| Crystal | Symmetry | System | Functional | Result | expt. |
|---|---|---|---|---|---|
| rock-salt ScP | - | - | PBEsol | average linear thermal expansion coefficient at 300 K 9.249 10⁻⁶/K; macroscopic Grüneisen parameter at 300 K 1.431; isobaric heat capacity at 300 K 44.68 J/(mol K); entropy at 298.15 K 46.40 J/(mol K) | - |
| rhombohedral TeCl₃F₃ | No. 146 | element: Cl | r²SCAN+D4, harmonic | band-edge frequency ratio f_upper/f_lower of the first phononic bandgap calculated with r2SCAN (1 if no gap exists) 2.11; zero-point energy (r2SCAN) 46.0 meV/atom; vib. entropy (298 K, r2SCAN) 234.5 J/(mol K); lattice specific heat at 298 K in the harmonic approximation (r2SCAN) 149.1 J/(mol K); mean vibration frequency of chlorine atoms with the r²SCAN meta-GGA 179 cm⁻¹ | - |
| rhombohedral Co₂(CN₂)₃ | No. 167 | - | r²SCAN, harmonic, at constant volume | lattice specific heat at 298 K in the harmonic approximation (r2SCAN) 162 J/(mol K) | - |
| LuNi2Pb | Fm-3m | - | PBEsol, quasi-harmonic to first order, at constant pressure, with the electrons' part, if any | heat capacity at constant pressure at 300 K by PBEsol 103.2 J/(mol K) | - |
| layered LiCoO₂ | No. 166 | under 5 GPa pressure | PBEsol | entropy at 298.15 K 49.80 J/(mol K) | LiCoO2 (R-3m) at ambient pressure: standard entropy 52.44 J/(mol K) (298.15 K, adiabatic calorimetry) |
| triclinic Li₃MoO₄ | No. 2 | - | r²SCAN, harmonic | band-edge frequency ratio f_upper/f_lower of the first phononic bandgap calculated with r2SCAN (1 if no gap exists) 1; zero-point energy (r2SCAN) 72.8 meV/atom; vib. entropy (298 K, r2SCAN) 124.0 J/(mol K) | - |
| cubic In₄Te₃ | No. 220 | - | a learned potential, quasi-harmonic to first order, at constant pressure, on a structure that the potential relaxed and DFT didn't | heat capacity at constant pressure at 300 K by a learned potential 182.0 J/(mol K) | - |
| rhombohedral ordered Ga₀.₅Al₀.₅N | No. 166 | - | PBEsol | lowest q = 0 optical phonon frequency ν_opt (minus sign if imaginary) 194.6 cm⁻¹; average linear thermal expansion coefficient at 300 K 8.808 10⁻⁶/K; CTE perpendicular to c at 300 K 8.805 10⁻⁶/K; c-axis coefficient of thermal expansion (CTE) at 300 K 8.813 10⁻⁶/K; macroscopic Grüneisen parameter at 300 K 1.925; isobaric heat capacity at 300 K 36.84 J/(mol K) | - |
| rock-salt SnTe | Fm-3m | - | PET-OMAD-S (machine-learned potential) | average linear thermal expansion coefficient at 300 K 15.68 10⁻⁶/K; macroscopic Grüneisen parameter at 300 K 1.550; isobaric heat capacity at 300 K 50.28 J/(mol K); entropy at 298.15 K 99.94 J/(mol K) | linear thermal expansion coefficient 21.3 10⁻⁶/K (298 K), heat capacity 12.422 cal/(mol K) (298 K), standard entropy 98.7 J/(mol K) (298 K) |
| tetragonal ordered YAs₀.₅P₀.₅ | No. 123 | - | PET-OMAD-S (machine-learned potential) | average linear thermal expansion coefficient at 300 K 9.246 10⁻⁶/K; macroscopic Grüneisen parameter at 300 K 1.294; isobaric heat capacity at 300 K 47.24 J/(mol K); entropy at 298.15 K 62.72 J/(mol K) | - |
| orthorhombic LaIr₅Ge₃ | No. 62 | element: Ge | a learned potential, harmonic, on a structure that the potential relaxed and DFT didn't | upper-to-lower edge frequency ratio of the lowest phonon band gap (machine-learning potential, 1 if no gap) 1.1; EZP (ML potential) 28.2 meV/atom; vibrational entropy at 298 K from a machine-learning potential 328.5 J/(mol K); average vibrational frequency of Ge from a machine-learning potential 214 cm⁻¹; √⟨u²⟩ per Cartesian direction for Ge at T = 298 K (machine-learned force field) 0.071 Å | - |
| orthorhombic BaSb₂O₄ | No. 56 | - | a learned potential, harmonic, at constant volume, on a structure that the potential relaxed and DFT didn't | constant-volume heat capacity CV at 298 K (MLIP, harmonic approximation) 144.9 J/(mol K) | - |